Simulation summary

With DFT-r2SCAN, we obtain for K3NaSn2O6 (C2/m, No. 12) a formation energy of -1.84 eV/atom.
Calculations on Sr2FeOsO6 (Fm-3m, No. 225) with r²SCAN+U yield a net magnetic moment of 0.00 μB/atom.
Calculations on Ag2HgGeS4 (Pc) with DFT-r2SCAN yield a density of 5.53 g/cm³, an energy above competing phases of -9 meV/atom and a cohesive energy of 3.04 eV/atom. As measured, Ag2HgGeS4 (orthorhombic) has a density of 5.629 g/cm³ (X-ray density).
With DFT-r2SCAN, we obtain for LuIrSn (P-62m, No. 189) a mean Bader basin volume (Lu) of 14.2 Å³, a mean Bader basin volume (Ir) of 25.8 Å³ and a mean Bader basin volume (Sn) of 20.6 Å³.
Calculations on holes in YAsTe (Pnma, No. 62) with HSE06 + spin-orbit coupling yield a Seebeck coefficient at 600 K (doping 1e+18 per cm³) of -24 μV/K, a Seebeck coefficient at 600 K (doping 1e+19 per cm³) of -24 μV/K, a Seebeck coefficient at 600 K (doping 1e+20 per cm³) of -19 μV/K and a Seebeck coefficient at 600 K (doping 1e+21 per cm³) of 14 μV/K.
Calculations on MgGeTeO6 (P312, No. 149) (temperature: 300, grain: 20) with Boltzmann equation in r²SCAN yield a mean lattice thermal conductivity at 300 K by the Boltzmann equation in r2SCAN of 25.03 W/(m K), a lattice thermal conductivity in its worst direction at 300 K by the Boltzmann equation in r2SCAN of 22.18 W/(m K), a ratio of the best direction's lattice thermal conductivity to the worst's at 300 K by the Boltzmann equation in r2SCAN of 1.39, a mean width of the phonons, as a share of their frequency, at 300 K by the Boltzmann equation in r2SCAN of 0.84 %, a share of the lattice thermal conductivity that is tunnelling between modes at 300 K by the Boltzmann equation in r2SCAN of 1.24 % and a mean lattice thermal conductivity in r2SCAN at 300 K in grains of 20 nm of 7.3 W/(m K).
Calculations on TiNb2C3 (P-3m1, No. 164) with DFT-r2SCAN yield a formation energy of -0.77 eV/atom.
With DFT-HSE06, we obtain for Rb2SiTe3 (C2/m, No. 12) a calculated least direct gap of 1.70 eV, a calculated band gap with spin-orbit coupling of 1.54 eV and a calculated least direct gap with spin-orbit coupling of 1.64 eV.
With r²SCAN+rVV10, we obtain for Ba6AgP2 (P-31m) a density of 3.84 g/cm³.
Calculations on ScAlSn (Cmcm, No. 63) with DFT-r2SCAN yield a states at the Fermi level of 0.38 per eV per atom.
Calculations on alpha-niobium dioxide with PBE0 yield a static dielectric constant of 23.6. In the lab, it shows a static permittivity of 28 (low-temperature phase (distorted rutile), in the basal plane, 298 K, IR reflectance oscillator fit).
Calculations on manganese phosphide (P63/mmc, No. 194) with DFT-r2SCAN yield a volume of 14.1 Å³/atom. Experiment gives MnP (Pnma) a volume of 12.34 Å³/atom (diffraction).
Calculations on LaWO4 (Cmmm, No. 65) with PBEsol+SOC yield a density of states within about 0.2 eV of the Fermi level of 0.396 states/eV per atom.
Calculations on F on S's site in kermesite (Sb2OS2) (P-1) (site 2i at 0.49 0.21 0.81) with DFT-HSE06 yield a transition level above valence band (+1/-1) of 1.76 eV and a transition level below conduction band (+1/-1) of 0.19 eV.
With DFT-r2SCAN, we obtain for La4PdGe (Pmmn, No. 59) a nearest neighbours (La–Pd) of 2.83 Å, a nearest neighbours (La–Ge) of 3.20 Å and a nearest neighbours (La–La) of 3.23 Å.
Calculations on Ti4Cu2O (Fd-3m) with r²SCAN+DMFT at 600 K with a fixed double counting yield a magnetic ions' share of the states at the poorer edge of the gap by DMFT, taken as 0 if there is no gap or a wide band sets it of 0.00 %.
Calculations on In4AlP3As2 (I-4m2, No. 119) (on the lattice of In4AlP3Sb2) with MACE-MPA-0 (machine-learned potential) yield a shear modulus (Hill average) of 26.34 GPa, a Young's modulus (Hill average) of 65.63 GPa, an elastic constant C11 of 83.35 GPa, an elastic constant C12 of 14.91 GPa, an elastic constant C13 of 30.82 GPa and an elastic constant C33 of 67.77 GPa.
With DFT-r2SCAN, we obtain for TiTeSe4O12 (P-1, No. 2) a volume of 15.1 Å³/atom.
With Stillinger-Weber (force field), we obtain for Cd6S2Se3Te (P31m) (remark: without LO-TO splitting) a highest zone-center phonon frequency of 356 cm-1.
With DFT-r2SCAN, we obtain for Ni2Pd3Cu (P4/mmm, No. 123) a net magnetic moment of 0.43 μB/atom.
Calculations on Ag2AuZn2 (C2/m, No. 12) with DFT-r2SCAN yield a mean Bader basin volume (Ag) of 16.9 Å³, a mean Bader basin volume (Au) of 20.3 Å³ and a mean Bader basin volume (Zn) of 13.0 Å³.
Calculations on holes in CaAgGaF6 (P-31c, No. 163) with r²SCAN + spin-orbit coupling (remark: The holes are so heavy that they may hop rather than move in bands, which the calculation assumes) yield a Seebeck coefficient at 300 K (doping 1e+18 per cm³) of 802 μV/K, a Seebeck coefficient at 300 K (doping 1e+19 per cm³) of 604 μV/K, a Seebeck coefficient at 300 K (doping 1e+20 per cm³) of 405 μV/K and a Seebeck coefficient at 300 K (doping 1e+21 per cm³) of 206 μV/K.
Calculations on AgAl3As2Te2 (P-4m2, No. 115) with r²SCAN and r²SCAN+rVV10 yield a largest Pockels coefficient of 1.46 pm/V, a largest n3r of 33.2 pm/V and a largest n3r over the permittivity along the field of 3.39 pm/V.
With DFT-HSE06, we obtain for a Pr-site vacancy (V_Pr) in aragonite-type praseodymium borate (remark: further charges may be stable; 4f levels left out) a transition level above valence band (+1/-1) of 1.01 eV, a transition level below conduction band (+1/-1) of 5.34 eV, a transition level above valence band (-1/-3) of 1.60 eV and a transition level below conduction band (-1/-3) of 4.75 eV.